1. tetragonal TaCoBa2O6 (I4/mmm, no. 139): r²SCAN+U computed energy gap 1.50 eV
2. HfTiMoNi (F-43m), (110) surface, 8.8 Å film: mBEEF computed energy gap 0.00 eV
3. tetragonal Al4CoSc2Ge2 (I4/mmm, no. 139), (100) in-plane biaxial strain of -1.2%: HSE06 computed energy gap 0.00 eV
4. tetragonal Au2SrS2 (I41/amd, no. 141): HSE06 computed energy gap 2.57 eV
5. tetragonal Bi2Pb5O2 (P4/mmm, no. 123): HSE06 computed energy gap 0.00 eV
6. rhombohedral RuIn8Sc7F48 (R-3, no. 148): HSE06 computed energy gap 2.91 eV
7. monoclinic Ru2Ba3P4 (C2/m, no. 12): r²SCAN computed energy gap 0.00 eV
8. rhombohedral Al3Ga2Cu5O10 (R-3m, no. 166): DD-r²SCANH with spin-orbit coupling computed energy gap 3.37 eV
9. rhombohedral BiNb3P6O24 (R3, no. 146): HSE06 computed energy gap 3.75 eV
10. Ta4Pd3Au (Pm), -0.5% biaxial strain in the (100) plane: PBEsol computed energy gap 0.00 eV
11. tetragonal Sn3Si5 (I-42m, no. 121): QSGW computed energy gap 0.97 eV
12. trigonal Sb2Te2Se (P-3m1, no. 164): HSE06 computed energy gap 0.41 eV [expt.: Sb2Te2Se (alloy, R-3m): band gap = 0.42 eV (98 K, FTIR)]
13. half-Heusler PbAuHo: HSE06 (remark: 4f levels left out) computed energy gap 0.00 eV
14. orthorhombic Sn3CoAgAu7 (Imm2, no. 44): r²SCAN computed energy gap 0.00 eV
15. tetragonal Sc5AsP4 (I4/m, no. 87): HSE06 computed energy gap 0.00 eV
16. monoclinic Ir2Rh3Ni3 (C2/m, no. 12): r²SCAN computed energy gap 0.00 eV